compound & space group & system & theory & result & lab value \\
\hline
orthorhombic MnNa$_2$Te$_2$ & Ibam & - & r2SCAN+rVV10 & size of the Mn NMR quadrupolar coupling C$_Q$ 6.11 MHz; highest ν$_{NQR}$(Mn) 1.73 MHz; principal component of the electric field gradient at the tellurium site -11.7 ×10²¹ V/m²; EFG asymmetry (Te) 0.51 & - \\
rhombohedral ZnIr$_4$Sc$_3$ & R$\bar{3}$m & - & r2SCAN & elastic constant C$_{11}$ 301 GPa; elastic constant C$_{12}$ 135 GPa; elastic constant C$_{13}$ 125 GPa; elastic constant C$_{33}$ 309 GPa; elastic constant C$_{44}$ 70.3 GPa; elastic constant C$_{14}$ -13.3 GPa & - \\
hexagonal hafnium(III) nitride (HfN) & P6$_3$/mmc & started as P63/mmc & HSE06 & computed band gap E$_g$ 0.0 eV & HfN (Fm-3m): band gap = 0 eV (a metal, no gap) \\
orthorhombic lithium iron(II) phosphate (LiFePO$_4$) & Cmcm & - & r2SCAN+U & elastic constant C$_{44}$ 68.3 GPa; elastic constant C$_{55}$ 50.1 GPa; elastic constant C$_{66}$ 45.9 GPa & - \\